FeB [Pnma] | PET-OMat-S (machine-learned potential) | volume 8.0 Å³/atom [observed: volume 8.23 Å³/atom (300 K, diffraction)]
alpha-N [Pa-3, #205], Pa-3 starting geometry | vdW-DF-cx | volume 20.9 Å³/atom
Sr5Pt2Au [I4/mcm, #140] | r2SCAN | volume 31.3 Å³/atom
YLuCd2P2O2 [P2/m, #10] | r2SCAN | volume 18.1 Å³/atom
Pt9LiAg2 [P-3m1, #164], -1.6% (0001) biaxial strain | r2SCAN | volume 15.0 Å³/atom
BaZn4Sn3 [P4/mmm, #123] | r2SCAN | volume 24.1 Å³/atom
CsClF2 [Pnnm] | r2SCAN | volume 26.4 Å³/atom
KClF6 [R-3], +0.75% uniaxial strain along [11-20] | r²SCAN+D3(BJ) | volume 13.8 Å³/atom
MgTi2Pt9 [P4/mmm, #123] | r2SCAN | volume 15.1 Å³/atom
Zr5InGa2 [I4/mcm, #140] | r2SCAN | volume 21.3 Å³/atom
RuCuAl4 [P4/nbm, #125] | PET-OMAD-S (machine-learned potential) | volume 15.1 Å³/atom
Zn2OS [I-42d] | r2SCAN | volume 15.2 Å³/atom